| crystal | space group | system | theory | calculated band gap [eV] | experiment |
|---|---|---|---|---|---|
| Ge2HgS2Te | P-3m1 | at 3 GPa | LDA (VWN) | 0.00 | - |
| Ga8WO12Se2 | Pm | - | HSE06+D3 | 2.05 | - |
| Mg2Pt4Zn2B | I4/mmm | - | HSE06 | 0.00 | - |
| Ca3GeO5 | P-43m | on the lattice of Sr3GeO5 | PBEsol | 2.19 | - |
| Tl2(SeO3)3 | P2_1/c | - | HSE06 | 3.72 | - |
| Mg4Ni3O8 | Cmmm | - | HSE06 | 2.01 | - |
| LiTiPtIn | F-43m | - | HSE06 | 0.00 | - |
| MgP2 | Pna2_1 | - | GW (G₀W₀@r²SCAN) | 2.30 | - |
| Cs2Au2UTe4 | C2/m | - | HSE06 | 1.36 | - |
| PtAu3Ga2 | Cmc2_1 | - | r²SCAN | 0.00 | - |
| AgIn2SbTe2 | I-4m2 | - | HSE06+D3 | 0.63 | - |
| skutterudite EuOs4Sb12 | - | - | HSEsol | 0.31 | - |
| Mg4HgS5 | R3m | - | DD-RSH-CAM | 3.10 | - |
| C32H34N2O2S2 | P-1 | P = 1.5 GPa | DD-PBE0 | 1.90 | - |
| CaLaPd2P2 | P6_3/mmc | - | r²SCAN | 0.00 | - |
| InAl2N3 | Cmc2_1 | - | evGW0 | 4.06 | - |
| Sn2ZrTiS4Se4 | C2/m | - | rVV10 | 0.00 | - |
| Rb2SnCl6 | Fm-3m | - | HSE06 | 3.80 | optical gap 4.42 eV (powder, diffuse reflectance) |
| GaAl2P2Sb | Cm | - | HSE12s+SOC | 1.40 | - |
| MgZrPd2 | Fm-3m | - | r²SCAN | 0.00 | - |